Calculated properties

Calculations on ordered ZrBr1.5Cl0.5 (#8) (start: r²SCAN) with G0W0 from r²SCAN yield a smallest direct quasiparticle gap from G0W0 on top of r2SCAN of 0.97 eV and a minimum direct gap minus fundamental gap from G0W0 on top of r2SCAN of 0.00 eV.

Calculations on L11 PtCu (15 GPa) with DFT (PBEsol) (remark: doubtful) yield an average DOS within approximately ±0.2 eV of the Fermi level of 0.397 states/eV per atom.

With r²SCAN+D3, we obtain for BaLaO2Br (#63) a density of 5.35 g/cc and a formation energy ΔEcp relative to the most competing phases of 48 meV per atom.

Calculations on Zr2IBrCl2 (P-1) with r²SCAN+rVV10 yield a formation energy per atom of -1.64 eV atom⁻¹.

Calculations on BiAsTe3 (#12) with r²SCAN+D4 yield a calculated direct band gap of 0.76 eV.

With r²SCAN+rVV10, we obtain for ordered Cs0.75K0.25H (#217) a density of 3.60 g/cc, a formation energy ΔEcp relative to the most competing phases of 37 meV per atom and an atomization energy per atom of 1.84 eV atom⁻¹.

With DFT (LDA), we obtain for PtAg (#123) a cell volume per atom of 15.4 Å³/atom.

With DFT (PBEsol), we obtain for NaLiNb2O6 (#146) a cell volume per atom of 11.9 Å³/atom.

Calculations on W (+2% biaxial strain in (111), no Poisson relaxation) with DFT (PBE) yield an average DOS within approximately ±0.2 eV of the Fermi level of 0.453 states/eV per atom, a mean Fermi velocity ⟨vF⟩ of 7.839 10⁵ m/s, an orientationally averaged unscreened plasma frequency of 7.365 eV, an ωp (basal plane) of 7.324 eV, a Drude plasma energy ħω_p along the c axis of 7.446 eV and a ρ0λ averaged over transport directions of 8.685 10⁻¹⁶ Ω m². In experiments on W (Im-3m), the product of resistivity and mean free path is 10.1 10⁻¹⁶ Ω m² (film, by Fuchs' model, Fuchs-Sondheimer fit of resistivity against thickness). In experiments on unstrained W (Im-3m), the plasma energy is 7 eV (infrared surface-wave interferometry), the plasma energy is 6.4 eV and the plasma energy is 6.41 eV (Drude fit by eye to infrared optical constants).

With rVV10, we obtain for a (1 0 0)-oriented surface of FeB-type HfSi (#62) (d_slab = 17.1 Å) a calculated VBM–CBM gap of 0.00 eV.

With DFT (r2SCAN), we obtain for Ta9C3H8 (#156) a formation energy per atom of -0.32 eV atom⁻¹.

With DFT (r2SCAN), we obtain for Zr2PtC (P63/mmc) a density of 9.90 g/cc, a formation energy ΔEcp relative to the most competing phases of 199 meV per atom, an atomization energy per atom of 7.07 eV atom⁻¹ and a total DOS at the Fermi energy of 0.34 per eV per atom.

Calculations on RhPd2H5 (#156) with DFT (r2SCAN) yield a net magnetic moment μ of 0.00 Bohr magnetons per atom.

Calculations on WRuN (P4/nmm) with DFT (LDA) yield an average DOS within approximately ±0.2 eV of the Fermi level of 0.666 states/eV per atom.

With r²SCANh, we obtain for chalcopyrite-type NaPN2 a cell volume per atom of 10.7 Å³/atom. Experimentally, it has a volume of 10.78 Å³/atom (diffraction).

With DFT (PBE), we obtain for Pa2Re (#191) a density of 17.76 g/cc, a formation energy ΔEcp relative to the most competing phases of 159 meV per atom, an atomization energy per atom of 7.18 eV atom⁻¹ and a total DOS at the Fermi energy of 1.74 per eV per atom.

With DFT (r2SCAN), we obtain for Na4Ti11O24 (#12) a static εr of 38.5.

With hybrid DFT (HSE06), we obtain for Sr2AuP (R-3m) a calculated VBM–CBM gap of 0.88 eV.

With DFT (r2SCAN), we obtain for Rb2KZrOF5 (#107) a net magnetic moment μ of 0.00 Bohr magnetons per atom.

Calculations on zinc-blende CdSe (F-43m) (at 4.5 GPa) with PBE+D3 yield a cell volume per atom of 26.8 Å³/atom. Experimentally, CdSe (P63mc) at ambient pressure has a volume of 28.05 Å³/atom (diffraction).

With DFT (r2SCAN), we obtain for Cd5(BO3)3F (Cm) a density of 5.82 g/cc, a formation energy ΔEcp relative to the most competing phases of 1 meV per atom and an atomization energy per atom of 4.77 eV atom⁻¹.

With r²SCAN+rVV10, we obtain for a 2D sheet of SnGeBi4Te8 (#12) (N = 2 layers) a cleavage energy Ecl of 0.30 J/m².

With DFT (r2SCAN), we obtain for B1 NbC (+3% biaxial strain in (001), no Poisson relaxation) a calculated VBM–CBM gap of 0.00 eV. Experiment gives unstrained NbC (Fm-3m) a band gap of 0 eV (a metal, no gap).

Calculations on Hf2TiCN2 (#164) with RPBE yield an average DOS within approximately ±0.2 eV of the Fermi level of 0.332 states/eV per atom.

With DFT (r2SCAN), we obtain for Nb3Be2B2 (#71) a net magnetic moment μ of 0.00 Bohr magnetons per atom.

With DFT (PBEsol), we obtain for rock-salt BaTe (Fm-3m) a longitudinal sound velocity vl (polycrystalline) of 3.260 km/s, a transverse sound velocity vt of the polycrystalline aggregate of 1.839 km/s and a θD from the mean sound velocity of 175.5 K.

With LAK, we obtain for zinc-blende CdTe (F-43m) (at 1.5 GPa) a cell volume per atom of 36.1 Å³/atom. As measured, CdTe (F-43m) at ambient pressure has a volume of 34.01 Å³/atom (diffraction).

Calculations on ThPdSn (#160) with DFT (r2SCAN) yield a density of 10.10 g/cc, a formation energy ΔEcp relative to the most competing phases of 47 meV per atom, an atomization energy per atom of 5.34 eV atom⁻¹ and a total DOS at the Fermi energy of 0.04 per eV per atom.

With DFT (PBE), we obtain for a (1 0 0)-oriented surface of LaFeSi (#129) (d_slab = 16.2 Å) (remark: doubtful) a vacuum work function of 2.79 eV. As measured, LaFeSi (P4/nmm) has a work function of 3.2 eV (powder).

Calculations on NaBiS2 (C2/c) with DFT (r2SCAN) yield a net magnetic moment μ of 0.00 Bohr magnetons per atom.

Calculations on body-centered cubic Na (-1% (110) biaxial strain) with rVV10 yield a cell volume per atom of 34.4 Å³/atom. As measured, unstrained Na (Im-3m) has a volume of 39.49 Å³/atom (293 K, diffraction).

With the Wannier-Mott model (on r²SCAN's masses and permittivity), we obtain for Al3PS3 (#6) a Wannier exciton Bohr radius aX of 10.8 Å and a Wannier–Mott exciton Rydberg energy Ry* of 0.126 eV.